Computed values

Q: What does DFT-r2SCAN give for VPt (P4/mmm, tetragonal) (uniaxial strain ε = +1% along [001])?
A: The cell volume per atom is 14.1 A^3/atom.
In the lab, unstrained VPt (P4/mmm) shows a volume of 14.08 Å³/atom (diffraction).

Q: What does DFT-r2SCAN give for YAu2In (P63/mmc, hexagonal)?
A: The cell volume per atom is 21.7 A^3/atom.
Measurements on YAu2In (Fm-3m) find a volume of 20.58 Å³/atom (diffraction).

Q: What does DFT-r2SCAN give for Hf2Pt2AlBi (I-42d, tetragonal)?
A: The cell volume per atom is 21.1 A^3/atom.

Q: What does DFT-PBEsol give for In5CN4 (I4/m, tetragonal)?
A: The cell volume per atom is 12.7 A^3/atom.